Simulation summary

r²SCAN+U gives monoclinic PbMnSi2O6 (C2) an energy gain of the FM state over the most stable alternative spin configuration of -20 meV per magnetic atom. As measured, unstrained LiNbO2 (P63/mmc) has a volume of 9.66 Å³/atom (diffraction). PBEsol predicts that LiNbO2 (P63/mmc) (+1.5% biaxial strain in the (0001) plane) has an average volume per atom of 9.6 A^3/atom. Experiment gives MgZn2O3 (alloy, P63mc) a band gap of 3.99 eV (film, optical transmission). HSE06 gives tetragonal MgZn2O3 (I4/mmm) ([001] axis strained uniaxially by -2.25%) a calculated minimum direct band gap of 4.518 eV. r²SCAN gives W substituting for Mo in MoRu (P-6m2) (1 in 18) an electronic density of states near the Fermi level (within about 0.4 eV) of 0.890 states/eV per atom. r²SCAN predicts that orthorhombic SrMgAl (Imm2) has a crystal density of 2.68 g cm⁻³, a cohesive energy of 2.52 eV per atom and a DOS at the Fermi level of 0.50 per eV per atom. r²SCAN gives Zr3O (Pmma) a crystal density of 6.76 g cm⁻³, an energy above the lowest-energy combination of other phases of -14 meV/atom, a cohesive energy of 6.50 eV per atom and a DOS at the Fermi level of 0.27 per eV per atom. r²SCAN+rVV10 gives a sheet of 2H-WS2 (P63/mmc) (1 layer) a cleavage energy Ecl of 0.37 J/m^2. GW (G₀W₀@r²SCAN) gives KAs4O6Cl (P6/mmm) (start: r²SCAN) a calculated energy gap of 5.71 eV. r²SCAN+U gives triclinic KNa2MnF6 (P-1) a largest site-resolved magnetic moment of 3.30 μB and a net magnetization of 0.00 T. r²SCAN gives trigonal Li6MgCo2O7 (P-31m) (spin-paired calculation) a crystal density of 3.32 g cm⁻³ and a cohesive energy of 4.45 eV per atom. PBE gives monoclinic Y4AsP2 (P2/m) a calculated energy gap of 0.00 eV. rev-vdW-DF2 gives monoclinic CNOF5 (Cm) a crystal density of 1.86 g cm⁻³ and an energy above the lowest-energy combination of other phases of 14 meV/atom.